Computed values

formula; space group; functional; result; experiment
cubic Mg2HfO4; #227; r2SCAN meta-GGA; "Mg-projected ⟨ωph⟩ 332 cm⁻¹; Hf-projected ⟨ωph⟩ 169 cm⁻¹; O-projected ⟨ωph⟩ 453 cm⁻¹"; -
hexagonal CaAgAs; #189; r2SCAN meta-GGA; "phonon band centre 134 cm⁻¹; Debye temperature from the mean phonon frequency 257 K; largest gap in the phonon spectrum 0 cm⁻¹; phonon zero-point energy EZP 24.9 meV/atom; isochoric specific heat capacity (298 K) 0.323 J/(g K)"; Debye temperature = 278 K (single crystal, calorimetric, low-temperature Cp/T fit with T^3 and T^5 terms)
monoclinic Bi3In5S12; #12; r2SCAN meta-GGA; "Bi-projected ⟨ωph⟩ 71 cm⁻¹; In-projected ⟨ωph⟩ 113 cm⁻¹; S-projected ⟨ωph⟩ 225 cm⁻¹"; -
orthorhombic Li3AlF6; -; r2SCAN meta-GGA; "Li-projected ⟨ωph⟩ 369 cm⁻¹; Al-projected ⟨ωph⟩ 463 cm⁻¹; F-projected ⟨ωph⟩ 321 cm⁻¹"; -
rhombohedral BaGa2As2O7; #155; r2SCAN meta-GGA; "Ba-projected ⟨ωph⟩ 85 cm⁻¹; Ga-projected ⟨ωph⟩ 255 cm⁻¹; As-projected ⟨ωph⟩ 234 cm⁻¹; O-projected ⟨ωph⟩ 434 cm⁻¹"; -
orthorhombic La2SiO4Se; #57; r2SCAN meta-GGA; "La-projected ⟨ωph⟩ 126 cm⁻¹; Si-projected ⟨ωph⟩ 580 cm⁻¹; O-projected ⟨ωph⟩ 464 cm⁻¹; Se-projected ⟨ωph⟩ 117 cm⁻¹"; -
rock salt CaSe; #225; r2SCAN+rVV10; "Ca-projected ⟨ωph⟩ 179 cm⁻¹; Se-projected ⟨ωph⟩ 131 cm⁻¹"; -
orthorhombic ScAlN2; #26; r2SCAN meta-GGA; "Sc-projected ⟨ωph⟩ 298 cm⁻¹; Al-projected ⟨ωph⟩ 403 cm⁻¹; N-projected ⟨ωph⟩ 547 cm⁻¹"; -
rhombohedral KPt2S3; #166; r2SCAN meta-GGA; "K-projected ⟨ωph⟩ 92 cm⁻¹; Pt-projected ⟨ωph⟩ 129 cm⁻¹; S-projected ⟨ωph⟩ 297 cm⁻¹"; -
orthorhombic LiSr2NH2; #62; r2SCAN meta-GGA; "Li-projected ⟨ωph⟩ 356 cm⁻¹; Sr-projected ⟨ωph⟩ 125 cm⁻¹; N-projected ⟨ωph⟩ 351 cm⁻¹; H-projected ⟨ωph⟩ 693 cm⁻¹"; -
La2TeO6; P212121; r2SCAN meta-GGA; "La-projected ⟨ωph⟩ 136 cm⁻¹; Te-projected ⟨ωph⟩ 256 cm⁻¹; O-projected ⟨ωph⟩ 415 cm⁻¹"; -
Ba3SrMg2Si4O14; Cm; r2SCAN meta-GGA; "Ba-projected ⟨ωph⟩ 107 cm⁻¹; Sr-projected ⟨ωph⟩ 130 cm⁻¹; Mg-projected ⟨ωph⟩ 354 cm⁻¹; Si-projected ⟨ωph⟩ 585 cm⁻¹; O-projected ⟨ωph⟩ 470 cm⁻¹"; -
CH5FO4PSc; P212121; r2SCAN+rVV10; "Sc-projected ⟨ωph⟩ 299 cm⁻¹; H-projected ⟨ωph⟩ 1621 cm⁻¹; C-projected ⟨ωph⟩ 708 cm⁻¹; P-projected ⟨ωph⟩ 609 cm⁻¹; O-projected ⟨ωph⟩ 464 cm⁻¹; F-projected ⟨ωph⟩ 294 cm⁻¹"; -
Mg2RhIrO8; Cmmm; r2SCAN meta-GGA; "phonon band centre 403 cm⁻¹; Debye temperature from the mean phonon frequency 772 K; largest gap in the phonon spectrum 9 cm⁻¹; phonon zero-point energy EZP 74.9 meV/atom; isochoric specific heat capacity (298 K) 0.459 J/(g K)"; -
monoclinic K2TiS3; #15; r2SCAN+rVV10; "K-projected ⟨ωph⟩ 109 cm⁻¹; Ti-projected ⟨ωph⟩ 261 cm⁻¹; S-projected ⟨ωph⟩ 213 cm⁻¹"; -
monoclinic CuAlTe2; #6; r2SCAN+rVV10; "Cu-projected ⟨ωph⟩ 100 cm⁻¹; Al-projected ⟨ωph⟩ 267 cm⁻¹; Te-projected ⟨ωph⟩ 101 cm⁻¹"; -
monoclinic Fe2PdO5; #15; r2SCAN+U; "Fe-projected ⟨ωph⟩ 248 cm⁻¹; Pd-projected ⟨ωph⟩ 264 cm⁻¹; O-projected ⟨ωph⟩ 456 cm⁻¹"; -
tetragonal VSiO(PO4)2; #130; r2SCAN+U; "V-projected ⟨ωph⟩ 346 cm⁻¹; Si-projected ⟨ωph⟩ 602 cm⁻¹; P-projected ⟨ωph⟩ 654 cm⁻¹; O-projected ⟨ωph⟩ 534 cm⁻¹"; -
TbAsSe; Pnma; r2SCAN meta-GGA; "Tb-projected ⟨ωph⟩ 110 cm⁻¹; As-projected ⟨ωph⟩ 144 cm⁻¹; Se-projected ⟨ωph⟩ 154 cm⁻¹"; -
tau-Co23B6; -; r2SCAN meta-GGA; "Co-projected ⟨ωph⟩ 213 cm⁻¹; B-projected ⟨ωph⟩ 511 cm⁻¹"; -
monoclinic CuTaO3; #12; r2SCAN meta-GGA; "Cu-projected ⟨ωph⟩ 159 cm⁻¹; Ta-projected ⟨ωph⟩ 177 cm⁻¹; O-projected ⟨ωph⟩ 459 cm⁻¹"; -
cubic PuB6; #221; r2SCAN meta-GGA; "Pu-projected ⟨ωph⟩ 72 cm⁻¹; B-projected ⟨ωph⟩ 700 cm⁻¹"; -
orthorhombic Y2SiO4S; #57; r2SCAN meta-GGA; "Y-projected ⟨ωph⟩ 173 cm⁻¹; Si-projected ⟨ωph⟩ 595 cm⁻¹; O-projected ⟨ωph⟩ 486 cm⁻¹; S-projected ⟨ωph⟩ 226 cm⁻¹"; -
orthorhombic ZnVO3; #63; r2SCAN+U; "Zn-projected ⟨ωph⟩ 185 cm⁻¹; V-projected ⟨ωph⟩ 378 cm⁻¹; O-projected ⟨ωph⟩ 434 cm⁻¹"; -
trigonal BiCrTeO6; #163; r2SCAN+U; "Bi-projected ⟨ωph⟩ 92 cm⁻¹; Cr-projected ⟨ωph⟩ 325 cm⁻¹; Te-projected ⟨ωph⟩ 254 cm⁻¹; O-projected ⟨ωph⟩ 447 cm⁻¹"; -
Ag2GeTe3; Cmc21; r2SCAN+rVV10; "Ag-projected ⟨ωph⟩ 79 cm⁻¹; Ge-projected ⟨ωph⟩ 171 cm⁻¹; Te-projected ⟨ωph⟩ 106 cm⁻¹"; -
tetragonal EuZn2Ge2; #129; r2SCAN meta-GGA; "Eu-projected ⟨ωph⟩ 80 cm⁻¹; Zn-projected ⟨ωph⟩ 136 cm⁻¹; Ge-projected ⟨ωph⟩ 147 cm⁻¹"; -
cubic In4SbAs3; #215; r2SCAN+rVV10; "In-projected ⟨ωph⟩ 118 cm⁻¹; Sb-projected ⟨ωph⟩ 131 cm⁻¹; As-projected ⟨ωph⟩ 167 cm⁻¹"; -
monoclinic Fe2Se3; #12; r2SCAN meta-GGA; "phonon band centre 135 cm⁻¹; Debye temperature from the mean phonon frequency 259 K; largest gap in the phonon spectrum 0 cm⁻¹; phonon zero-point energy EZP 25.1 meV/atom; isochoric specific heat capacity (298 K) 0.344 J/(g K)"; -
triclinic Mg2(SO3)(SO4); #2; r2SCAN meta-GGA; "Mg-projected ⟨ωph⟩ 307 cm⁻¹; S-projected ⟨ωph⟩ 601 cm⁻¹; O-projected ⟨ωph⟩ 497 cm⁻¹"; -
monoclinic AgGaTeSe; #9; r2SCAN+rVV10; "Ag-projected ⟨ωph⟩ 77 cm⁻¹; Ga-projected ⟨ωph⟩ 167 cm⁻¹; Te-projected ⟨ωph⟩ 114 cm⁻¹; Se-projected ⟨ωph⟩ 152 cm⁻¹"; -
cubic MnInCr4S8; #216; r2SCAN meta-GGA; "Mn-projected ⟨ωph⟩ 167 cm⁻¹; In-projected ⟨ωph⟩ 126 cm⁻¹; Cr-projected ⟨ωph⟩ 221 cm⁻¹; S-projected ⟨ωph⟩ 257 cm⁻¹"; -